Computed values

Crystal  Space group  Case  Functional  Remark  Result  measured
Ba2Zn4InGa3  P-4m2, No. 115  -  DFT (r2SCAN)  -  electron occupation of the 5p subshell per barium atom 6.0; occupied Ba 5p band center relative to the Fermi level -13.35 eV; electron occupation of the 3d subshell per zinc atom 10; occupied Zn 3d band center relative to the Fermi level -7.29 eV; electron occupation of the 5s subshell per indium atom 1.4; occupied In 5s band center relative to the Fermi level -5.32 eV  -
NaHg2TcO4  I-4m2, No. 119  -  r2SCAN+rVV10  -  conduction-band density-of-states effective mass 17 m₀; conduction-band effective DOS at 300 K 1.8e+21 cm^-3; energy separation between the two lowest conduction bands 0.00 eV; hole eff. mass 0.66 m₀; hole density-of-states effective mass 0.64 m₀; effective density of states at the valence band edge at 300 K 1.3e+19 cm^-3  -
TiW3  P4/mmm, No. 123  -  DFT (r2SCAN)  -  volume 15.8 Å^3/atom  -
MoGaAl  I4_1/amd, No. 141  -  DFT (r2SCAN)  -  mass per unit volume 7.12 g/cc; energy relative to the most stable decomposition products 13 meV atom⁻¹; cohesive energy E_c 4.28 eV atom⁻¹; DOS at E_F 0.13 per eV per atom  -
Mg2MnNb2O8  C2/c, No. 15  -  r2SCAN+U  -  formation energy from the elements -2.93 eV atom⁻¹  -
Er2RuIn  P4/mmm, No. 123  -  DFT (r2SCAN)  -  absorption cross section per particle volume (C_abs/V) for a small sphere immersed in water, 400 to 700 nm 14 μm²/μm³; absorption cross section per particle volume (C_abs/V) for a small sphere immersed in water, 700 to 1350 nm 5.7 μm²/μm³  -
LaY2Mg3Ir2Pd  Amm2, No. 38  -  DFT (r2SCAN)  -  density of states at the Fermi level 0.58 per eV per atom  -
Cr2Ti4O11  P-1, No. 2  -  r2SCAN+U  -  elastic tensor component C44 101 GPa; elastic tensor component C55 130 GPa; elastic tensor component C66 117 GPa; elastic tensor component C14 -15.1 GPa; elastic tensor component C15 23.7 GPa; elastic tensor component C16 39.9 GPa  -
Th2PbC  R-3m, No. 166  -  DFT (r2SCAN)  -  Drude plasma frequency 4.42 eV; Fermi velocity v_F (rms) 6.27 ×10⁵ m/s; ρ_0λ product 16.7 ×10⁻¹⁶ Ω m²; lowest Drude plasma frequency 2.52 eV; largest principal plasma frequency 5.11 eV; ρλ product along the best axis 12.7 ×10⁻¹⁶ Ω m²  -
ordered Ca0.5Sr0.5O2  C2/m, No. 12  at 12 GPa  rSCAN  -  average electron effective mass 0.62 m₀  -
Sn3S2Se4  Cm, No. 8  +1.5% biaxial strain in the (001) plane, other dimensions held  DD-r2SCANH  -  calculated band gap E_g 1.72 eV  -
LiCrP2O7  P2_1, No. 4  -  r2SCAN+U  -  average Li Bader charge 0.92 e; average Cr Bader charge 2.01 e; average P Bader charge 3.89 e; average O Bader charge -1.53 e  -
Mg2NiSn2  C2/m, No. 12  -  DFT (r2SCAN)  -  volume 20.6 Å^3/atom  -
TaMn3Pd12  P4/mmm, No. 123  -  DFT (r2SCAN)  the magnetic order is undecided  magnetic moment per atom 0.89 Bohr magnetons per atom  -
BaPd2Sb2  P2_1/m, No. 11  -  r2SCAN+rVV10  -  CIELAB lightness L* 72; CIE a* 9; yellowness (b*) 22; C* value in CIELAB color space 24  -
β-GaS  P63/mmc  holes  r2SCAN with spin–orbit coupling  -  Seebeck coefficient (1e+18 cm⁻³ doping, 300 K) 499 μV K⁻¹; Seebeck coefficient (1e+19 cm⁻³ doping, 300 K) 303 μV K⁻¹; Seebeck coefficient (1e+20 cm⁻³ doping, 300 K) 124 μV K⁻¹  -
Rb2NbBr2Cl4  I4/mmm, No. 139  -  r2SCAN+rVV10  -  pressure coefficient of the band gap dE_g/dP -95.4 meV/GPa; calculated V(dE_g/dV) 1.69 eV; calculated dE_g^dir/d ln V 1.58 eV; logarithmic volume derivative of the magnetic moment 0.03; bulk modulus 17.7 GPa  -
Ag6Be3Sn2MoTe11Br  Cm  -  r2SCAN+rVV10  -  volume 29.3 Å^3/atom  -
InNb4S8  P6_3/mmc, No. 194  -  DFT (r2SCAN)  -  orbital-resolved DOS at E_F for In 5s (eV⁻¹ per In atom) 0.15; orbital-resolved DOS at E_F for In 5p (eV⁻¹ per In atom) 0.035; orbital-resolved DOS at E_F for Nb 4d (eV⁻¹ per Nb atom) 0.73; orbital-resolved DOS at E_F for S 3p (eV⁻¹ per S atom) 0.083  -
ScMn6Sn2Ge4  P6/mmm, No. 191  -  DFT (r2SCAN)  -  average Sc Bader charge 1.54 e; average Mn Bader charge 0.22 e; average Sn Bader charge -0.27 e; average Ge Bader charge -0.57 e  -
amorphous Sn76In24 oxide  -  -  r2SCAN+rVV10  a learned potential made the glass  Cahill-Pohl minimum thermal conductivity at 300 K 0.96 W/m·K; Cahill–Pohl κ_min in the high-temperature limit 1.1 W/m·K; speed of sound (longitudinal) 5.29 km/s; shear wave speed 2.67 km/s  -
paraelectric SbSI  -  -  revPBE  it relaxed far from the starting structure  a 12.187 Å; unit-cell parameter b 4.213 Å; unit-cell edge length c 12.210 Å  a = 8.49, b = 4.16, c = 10.1 Å (diffraction, on the paper's own axes)
HfZr3Ni2Ge2Si2  Cm, No. 8  -  DFT (r2SCAN)  doubtful: the average over energy may be far from the value at the Fermi level itself, and can even change the other way  density of states N(E) averaged over approximately E_F ± 0.2 eV 0.543 states/eV per atom  -
AgAu4Sn  F-43m, No. 216  -  DFT (LDA)  -  compression modulus 137 GPa  -